First-principles data

formula; space group; system; functional; remark; result; measured
Sc3Ga5O12; Pm; -; HSE06 hybrid DFT; -; "computed Eg^dir 4.87 eV; bandgap calculated with spin–orbit coupling (SOC) 4.87 eV"; -
BiGa2S4; P4/nnc; N on S's site; r2SCAN with HSE06 band edges; -; "zero-phonon line for electron capture in charge state 0 2.51 eV; structural relaxation energy after a defect of charge 0 captures an electron 0.67 eV; average vibrational quantum for electron capture by a centre of charge 0 28 meV; lower bound on the HR factor for electron capture at charge 0 23.7; classical ΔEb for nonradiative electron capture at charge 0 1.27 eV; photoluminescence peak energy for radiative recombination of a conduction-band electron with the defect in charge state 0 1.85 eV"; -
CaGa2P2; P63/mmc; electrons; r2SCAN + SOC; The undoped crystal's own electrons and holes change the coefficient by 10 μV/K or more up to 10¹⁸ per cm³ at 600 K and up to 10¹⁹ at 900 K, and the second set's often at heavier doping and lower temperature too. Those values hang on the gap, and on giving electrons and holes the same relaxation time. r2SCAN usually makes a gap too narrow. HSE06 gives these bands a gap of 0.76 eV; "Seebeck coefficient (1e+18 cm⁻³ doping, 600 K) -398 uV/K; Seebeck coefficient (1e+19 cm⁻³ doping, 600 K) -440 uV/K; Seebeck coefficient (1e+20 cm⁻³ doping, 600 K) -250 uV/K; Seebeck coefficient (1e+21 cm⁻³ doping, 600 K) -90 uV/K"; -
NbAl; Cmcm; -; PET-OMat-S (machine-learned potential); without LO-TO splitting; highest-frequency Γ mode without LO–TO splitting 457 cm-1; -
Bi2Sb2SeSTe4; P2/m; -; PET-OMat-S+D3(BJ) (machine-learned potential); -; formation energy -0.3 eV per atom; -
CaMgInSn; Pmmm; -; r2SCAN meta-GGA; -; "width of the hyperbolic frequency range 0.00 eV; mean interband ε″ (800–2500 nm) 41"; -
ZrPtGe; Pnma; -; r2SCAN meta-GGA; metallic, and in good metals electrons carry most of the heat; "K/G 2.06; speed of sound (longitudinal) 5.09 km/s; transverse sound velocity 2.76 km/s; average sound speed v_avg 3.08 km/s; θD 356 K; minimum lattice contribution to the thermal conductivity 0.89 W/(m K)"; -
CrBiO4; C2/c; -; GGA-PBEsol; doubtful: it relaxed to a cell whose proportions differ from the given one's by over 8%; magnetic moment per atom 0.2 Bohr magnetons per atom; -
SnPbMg2Se2Te2; P3m1; -; HSE06 hybrid DFT; -; "unit cell dimension a 4.258 angstrom; lattice constant c 16.29 angstrom; density 5.114 g/cm³; ⟨dNN⟩ 2.762 angstrom; shortest bond length from Mg to its first coordination sphere 2.567 angstrom; maximum first-shell Mg–neighbour separation r_max 2.928 angstrom"; -
Cs2MnP2O7; Pnma; -; r2SCAN+U; -; "RMS atomic displacement (Cs, a axis, 298 K) 0.149 angstrom; square root of the b-axis mean-square displacement of Cs at 298 K 0.145 angstrom; rms displacement of Cs along c at 298 K 0.145 angstrom; RMS atomic displacement (Mn, a axis, 298 K) 0.125 angstrom; square root of the b-axis mean-square displacement of Mn at 298 K 0.090 angstrom; rms displacement of Mn along c at 298 K 0.113 angstrom"; -
Ta2W3Ge2Si8; I4/mmm; -; r2SCAN+rVV10; -; "ΔE vs. competing phases 54 meV per atom; cohesive energy per atom 6.21 eV per atom; total density of states (TDOS) at EF 0.16 per eV per atom"; -
CaS3O10; P21/c; -; r2SCAN meta-GGA; -; "vibrational Helmholtz free energy at 50 K 97 meV per atom; vibrational Helmholtz free energy at 100 K 95 meV per atom; vibrational Helmholtz free energy at 200 K 86 meV per atom; vibrational Helmholtz free energy at 298 K 70 meV per atom; vibrational Helmholtz free energy at 600 K -9 meV per atom; vibrational Helmholtz free energy at 1000 K -164 meV per atom"; -
rhombohedral LaGaO3; R-3c; at 5 GPa; r2SCAN meta-GGA; -; "unit cell dimension a 5.495 angstrom; lattice constant c 13.24 angstrom; density 7.387 g/cm³; ⟨dNN⟩ 2.051 angstrom; shortest bond length from O to its first coordination sphere 1.961 angstrom; maximum first-shell O–neighbour separation r_max 1.961 angstrom"; "LaGaO3 (R-3c) at ambient pressure: a = 5.543, c = 13.433 Å (diffraction); LaGaO3 (perovskite, Pnma) at ambient pressure: density 7.208 g/cm³ (from unit-cell volume)"
B2SeS2; I41md; -; r2SCAN meta-GGA; -; "K/G 1.15; speed of sound (longitudinal) 6.94 km/s; transverse sound velocity 4.41 km/s; average sound speed v_avg 4.85 km/s; θD 574 K; minimum lattice contribution to the thermal conductivity 1.4 W/(m K)"; -
PtTiO4; I41md; electrons; r2SCAN + SOC; The undoped crystal's own electrons and holes change the coefficient by 10 μV/K or more up to 10¹⁸ per cm³ at 900 K, and the second set's often at heavier doping and lower temperature too. Those values hang on the gap, and on giving electrons and holes the same relaxation time. r2SCAN usually makes a gap too narrow. HSE06 gives these bands a gap of 2.34 eV; "maximum PF/τ at room temperature 8.0 ×10¹⁰ W/(m K² s); maximum PF/τ at 600 K 19 ×10¹⁰ W/(m K² s); maximum PF/τ at 900 K 32 ×10¹⁰ W/(m K² s)"; -
Hf2ZrNbS8; Pm; sheet, 2 layers; vdW-DF3-opt2; -; average DOS within approximately ±0.2 eV of the Fermi level 0.351 states/eV per atom; -
RbH2SeI; Pmma; -; r2SCAN+rVV10 shifted to the HSE06 gap; -; "direct optical absorption onset E_onset at 1 μm⁻¹ 4.70 eV; computed blueshift of the absorption onset from the bandgap 0.14 eV; direct optical absorption onset E_onset at 10 μm⁻¹ 5.23 eV; optical absorption coefficient for vertical transitions at a wavelength of 589 nm 0.00 per μm; ideal PCE at 0.5 μm absorber thickness (direct transitions only) 0.0 %"; -
CsCmPo2; R-3m; -; r2SCAN+rVV10; -; formation energy -1.3 eV per atom; -
ordered Si0.25Ge0.75N; Pm; -; DFT-LDA; -; harmonic average of the effective mass of holes over crystal directions 0.334 m_e; -
NdTeCl; P4/nmm; -; r2SCAN+rVV10; -; "shear modulus G 34.0 GPa; Young's modulus 87.2 GPa; Poisson ratio 0.28; density 6.29 g/cm³; bulk modulus (K) 66.8 GPa; Ranganathan–Ostoja-Starzewski anisotropy index 0.34"; -
La2NiPd3Al4; P-4m2; -; r2SCAN meta-GGA; -; "C11 149 GPa; C12 73.6 GPa; C13 87.6 GPa; C33 134 GPa; C44 -0.1 GPa; C66 0.0 GPa"; -
CuGeSiP3; Cm; -; r2SCAN meta-GGA; -; DOS at EF 0.039 per eV per atom; -
Cs2AgSbCl6 double perovskite; Fm-3m; -; GGA-PBEsol; -; average volume per atom 30 Å3/atom; volume 30.32 Å³/atom (213 K, diffraction)
Ni2Si(001) [Pnma] deposited on HfO2(110) [Pca21]; -; -; r2SCAN+rVV10; -; "shortest nearest-neighbor distance across the interface 1.74 angstrom; interfacial dipole 1.65 eV"; -
Ti2FeRh2Sn2; R3m; -; r2SCAN meta-GGA; -; magnetic moment per atom 0.0 Bohr magnetons per atom; -
L12 Cu3Au; -; -; r2SCAN meta-GGA; -; "shear modulus G 51.5 GPa; Young's modulus 140 GPa; Poisson ratio 0.36; density 12.4 g/cm³; bulk modulus (K) 161 GPa; Ranganathan–Ostoja-Starzewski anisotropy index 1.0"; "bulk modulus 152 GPa; Cu3Au (fcc, Fm-3m): Young's modulus 114.74 GPa (polycrystal)"
InSn2Bi; P4/mmm; -; r2SCAN+rVV10; -; "width of the hyperbolic frequency range 0.00 eV; mean interband ε″ (800–2500 nm) 49"; -
VWPt6; P-6m2; -; PET-OMat-S (machine-learned potential); -; average volume per atom 15 Å3/atom; -
BaCuO2; Cmcm; -; r2SCAN meta-GGA; -; "density 5.87 g/cm³; ΔE vs. competing phases -26 meV per atom; cohesive energy per atom 4.77 eV per atom"; -
SrMgRh; P-62m; -; r2SCAN meta-GGA; -; "real part ε1 of the complex permittivity for 633 nm light -4.3; imaginary dielectric function ε2(633 nm) 14"; -
LaScCu2; R-3m; -; r2SCAN meta-GGA; -; "imaginary dielectric function ε2 (interband only) at 3 eV 8.8; imaginary dielectric function ε2 (interband only) at 5 eV 6.5"; -
(001) LuSn2 surface; Cmcm; top layer LuSn2, then LuSn2; r2SCAN meta-GGA; -; "outward relaxation of surface Lu atoms relative to the slab center -0.02 angstrom; outward relaxation of surface Sn atoms relative to the slab center 0.14 angstrom"; -